First-principles data

Task: estimate the PBE result for ordered Cd0.5Zn0.5Se [R3m].
Answer: lowest optical phonon frequency at Γ (imaginary shown as negative) 42.77 cm-1

Task: estimate the HSE06 result for Sc2Cm4O9 [C2/m].
Answer: calculated band gap Eg 4.37 eV

Task: estimate the r2SCAN+rVV10 result for AuCsSe3 [C2/c].
Answer: ρ 6.06 g/cm^3, formation energy with respect to competing phases 7 meV atom⁻¹ and energy of cohesion 3.10 eV/atom

Task: estimate the HSE (33% exact exchange) defect energies with PBEsol corrections in mass action result for GaAs–GaSb alloy (50% GaSb) doped with Zn to 10^19.3 cm⁻³ and grown at 550 °C at anion share 0.3.
Answer: log10 of the hole concentration in cm⁻³ 19.30 and log₁₀ of the concentration of compensating charges in cm⁻³ 13.1

Task: estimate the LDA result for TiSi2C3 [P3m1] (-1.5% biaxial strain in the (0001) plane).
Answer: average volume per atom 10.6 A^3/atom

Task: estimate the r2SCAN+rVV10 result for WO3 (tungstic oxide) [R3].
Answer: incompressibility 51 GPa
Experimentally, WO3 (P21/c) has a bulk modulus of 27 GPa.

Task: estimate the HSE06 result for BaMg5Sb4 [Pmmn].
Answer: calculated Eg (direct) 1.10 eV

Q: What does r2SCAN, averaged at 300 K give for FeInN2 [Pna21]?
A: The average effective mass of holes is 1.07 m₀.

Q: What does PBE+D3(BJ) give for a sheet of ordered Al0.5In1.5SbBi [Fmm2] (thickness of 2 layers)?
A: The cleavage energy is 0.75 J/m².

Task: estimate the optB86b-vdW result for Ge2BrCl3 [Pc].
Answer: magnetic moment per atom 0.00 μB/atom

Q: What does PBE give for Be3Cu2S5 [I-4m2]?
A: The E_form is -0.69 eV/atom.

Q: What does PBEsol give for AlCuTi2 [P4/mmm]?
A: The electron-phonon resistivity at 300 K is 28.8 μΩ cm.

Q: What does PBE give for C15 ZrMn2 [Fd-3m]?
A: The incompressibility is 177 GPa.
Experimentally, ZrMn2 (P63/mmc) has a bulk modulus of 150 GPa (powder, high-pressure X-ray diffraction).

Q: What does r2SCAN give for ZrAs2 (zirconium diarsenide) [P4/nmm] (wavelength: 633, thickness: 10)?
A: The lowest principal plasma energy is 2.46 eV, the reflectance at 633 nm is 57 %, the localised surface plasmon Q factor (−ε1/ε2) for 633 nm light is 0.00, the CIELAB L* is 79, the redness (a*) is -1 and the CIE 1976 colour parameter b* is 3.

Task: estimate the PBEsol result for cristobalite-type boron orthophosphate.
Answer: average volume per atom 10.7 A^3/atom
Experimentally, it has a volume of 10.38 Å³/atom (diffraction).

Task: estimate the PBE result for CsTe6U2 [Immm].
Answer: calculated band gap Eg 0.00 eV

Task: estimate the r2SCAN result for cubic lanthanum(III) oxide.
Answer: total (electronic + ionic) dielectric constant 17.3
Measurements on La2O3 (Ia-3) find a static permittivity of 17 (film, electrical measurement).

Q: What does r2SCAN+rVV10 give for BaHISe [P212121]?
A: The E_form is -1.42 eV/atom.

Q: What does PBE give for RuSe2 (ruthenium diselenide) [P42/mnm]?
A: The DOS near EF (about ±0.2 eV) is 0.495 states/eV per atom.

Q: What does r2SCAN+rVV10 give for HoLiO2 [P21/c]?
A: The E_form is -3.25 eV/atom.

Task: estimate the PBEsol result for a silicon-on-carbon substitution in CNTi2 [P4/mmm] (1 in every 8 substituted).
Answer: DOS near EF (about ±0.4 eV) 0.331 states/eV per atom

Q: What does r2SCAN give for Ca2TaMoO6 [P21/c]?
A: The ρ is 6.19 g/cm^3, the formation energy with respect to competing phases is 33 meV atom⁻¹ and the energy of cohesion is 6.45 eV/atom.

Q: What does DD-r2SCANH with spin-orbit coupling give for INbO2 [Pnma]?
A: The calculated band gap Eg is 2.17 eV.

Q: What does SCAN give for C4Si3W [P3m1] (remark: doubtful: it includes the strain energy of another functional's geometry)?
A: The E_form is 0.00 eV/atom.